{"formula": "covellite CuS", "sg": "P63/mmc", "xc": "r²SCAN+SOC", "remark": "The undoped crystal's own electrons and holes change the coefficient by 10 μV/K or more up to 10²¹ per cm³ at 300 K, up to 10²¹ at 600 K and up to 10²¹ at 900 K, and the second set's often at heavier doping and lower temperature too. Those values hang on the overlap, and on giving electrons and holes the same relaxation time. r2SCAN can close a real gap. HSE06 gives these bands no gap", "intrinsic a-axis thermopower at 300 K [uV/K]": 8, "intrinsic a-axis thermopower at 600 K [uV/K]": 16, "intrinsic a-axis thermopower at 900 K [uV/K]": 24, "c-axis Seebeck coefficient αc (undoped, T = 600 K) [uV/K]": 17, "c-axis Seebeck coefficient αc (undoped, T = 900 K) [uV/K]": 28}
{"formula": "Zr3PdPt2ZnAl2", "sg": "Amm2", "xc": "r2SCAN meta-GGA", "elastic tensor component C44 [GPa]": 68.4, "elastic tensor component C55 [GPa]": 89.9, "elastic tensor component C66 [GPa]": 87.5}
{"formula": "cubic germanium telluride (110) with an Ag₃Sn (100) overlayer", "xc": "r²SCAN+rVV10", "shortest interatomic distance across the interface [Å]": 2.77, "potential step due to the interface dipole [eV]": 0.04}
{"formula": "Ba₂EuCl₇", "sg": "P2₁/c, monoclinic", "xc": "r²SCAN+rVV10", "energy above the ground-state hull [meV atom⁻¹]": 21, "E_coh [eV per atom]": 4.38, "D_calc [g/cm3]": 4.02}
{"formula": "VPdCuP₂", "sg": "P4̄m2, tetragonal", "xc": "r²SCAN+rVV10", "D_calc [g/cm3]": 5.88, "E_coh [eV per atom]": 4.56, "N(EF) [per eV per atom]": 0.275}
{"formula": "beta-HgS", "sg": "F4̄3m, cubic", "xc": "HSE06+D3", "calculated band gap [eV]": 0.43, "experiment": "HgS (F-43m): optical gap = 0.54 eV (film, absorption edge from transmission and reflection)"}
{"formula": "KPbAsCl₆", "sg": "P312, trigonal", "xc": "r²SCAN+rVV10", "Vzz at the As nucleus [×10²¹ V/m²]": 0.36, "asymmetry parameter of the electric field gradient at As": 0.00, "size of the As NMR quadrupolar coupling CQ [MHz]": 2.71, "As NQR frequency ν_NQR (highest line) [MHz]": 1.35, "Vzz at the Cl nucleus [×10²¹ V/m²]": 11.8, "asymmetry parameter of the electric field gradient at Cl": 0.65}
{"formula": "ScCoSn", "sg": "Cmcm, orthorhombic", "xc": "r2SCAN meta-GGA", "Vzz at the Sc nucleus [×10²¹ V/m²]": 1.21, "asymmetry parameter of the electric field gradient at Sc": 0.06, "size of the Sc NMR quadrupolar coupling CQ [MHz]": 6.44, "Sc NQR frequency ν_NQR (highest line) [MHz]": 1.38, "Vzz at the Co nucleus [×10²¹ V/m²]": -1.15, "asymmetry parameter of the electric field gradient at Co": 0.36}
{"formula": "FeNbO₄", "sg": "Cmmm, orthorhombic", "xc": "MACE-MPA-0 (machine-learned potential)", "remark": "not the ground state", "lowest ω_opt(Γ) (< 0 if imaginary) [1/cm]": -105.0}
{"formula": "Hf4TaC5", "sg": "R-3m", "xc": "r2SCAN meta-GGA", "Hf 5d orbital occupancy per atom": 2.8, "Ta 5d orbital occupancy per atom": 3.6, "C 2p orbital occupancy per atom": 3.4, "occupied C 2p band centre relative to EF [eV]": -3.46}
{"formula": "Zr4CuAl2", "sg": "I4mm", "xc": "r2SCAN meta-GGA", "E_form [eV per atom]": -0.31}
{"formula": "NiIrP", "sg": "F4̄3m, cubic", "xc": "r2SCAN meta-GGA", "DOS at the Fermi level [per eV per atom]": 0.50}
{"formula": "alpha-Zr₂O(PO₄)₂", "sg": "C2/m, monoclinic", "xc": "r2SCAN meta-GGA", "Zr RMS displacement per axis at 0 K [Å]": 0.033, "P RMS displacement per axis at 0 K [Å]": 0.039, "O RMS displacement per axis at 0 K [Å]": 0.059}
{"formula": "AlTi15N16", "sg": "Im-3m", "case": "dilute Al solute", "xc": "r2SCAN meta-GGA", "dissolution energy of the dopant [eV]": -1.26, "dopant solution enthalpy ΔH_sol at the solid solubility limit [eV]": 0.97, "change in supercell volume induced by a single dopant atom [Å3]": -2.0, "binding energy of the impurity-vacancy pair [eV]": -0.09}
{"formula": "antiperovskite Gd₃AlC", "case": "-3.6% biaxial strain parallel to (001)", "xc": "DFT-LDA", "average DOS within approximately ±0.2 eV of the Fermi level [states/eV per atom]": 0.526, "DOS spin polarization near EF [%]": -24.16, "largest local magnetic moment (spin contribution) [μB]": 6.941}
{"formula": "Sc₅IrPt₂In₂", "sg": "P4/mbm, tetragonal", "xc": "r2SCAN meta-GGA", "mean Bader charge on scandium atoms [e]": 1.54, "mean Bader charge on iridium atoms [e]": -2.59, "mean Bader charge on platinum atoms [e]": -1.95, "mean Bader charge on indium atoms [e]": -0.61}
{"formula": "Fr₂CoO₃", "sg": "Cmcm, orthorhombic", "xc": "HSE06 hybrid DFT", "highest Co on-site moment magnitude within atom-centered spheres [μB]": 2.96, "highest O on-site moment magnitude within atom-centered spheres [μB]": 0.50}
{"formula": "Gd2TiO5", "sg": "Pnma", "case": "gap: HSE06, wavelength: 229, period: 92, width: 28, height: 138", "xc": "r²SCAN+U with the gap of HSE06, with independent particles", "index of refraction of the film at 229 nm": 2.63, "optical constant k of the film at 229 nm": 0.16}
{"formula": "ordered Mg₀.₇₅Hg₀.₂₅S₀.₇₅Te₀.₂₅", "sg": "Pmm2, orthorhombic", "xc": "GGA-PBEsol", "Debye temperature from elastic constants [K]": 214.9}
{"formula": "MgHf₃S₆", "sg": "C2/m, monoclinic", "case": "wavelength: 633, thickness: 10", "xc": "r²SCAN+rVV10, from the optical spectrum", "Drude plasma frequency [eV]": 3.91}
{"formula": "CaGeO3", "sg": "R-3", "xc": "r2SCAN meta-GGA", "B/G ratio": 2.24, "P-wave velocity VP [km s⁻¹]": 7.42, "vt [km s⁻¹]": 3.92, "average speed of sound [km s⁻¹]": 4.39, "Debye temp. [K]": 577, "κL,min [W/(m K)]": 1.7, "experiment": "CaGeO3 (cubic): longitudinal speed of sound = 8.15 km/s (polycrystal, sample density 4.87 g/cm3); CaGeO3 (perovskite, Pnma): transverse speed of sound = 4.59 km/s"}
{"formula": "CaYPt", "sg": "C2/m, monoclinic", "xc": "r2SCAN meta-GGA", "interband contribution to ε2 at 3 eV": 6.8, "interband contribution to ε2 at 5 eV": 5.6}
{"formula": "D022 ZrAl₃", "sg": "I4/mmm, tetragonal", "xc": "r2SCAN meta-GGA", "ρλ along the worst axis [×10⁻¹⁶ Ω m²]": 16.3}
{"formula": "Ta₃Nb₈", "sg": "C2/m, monoclinic", "case": "(001) face, 6.2 Å thick layer", "xc": "SOGGA", "calculated band gap [eV]": 0.00}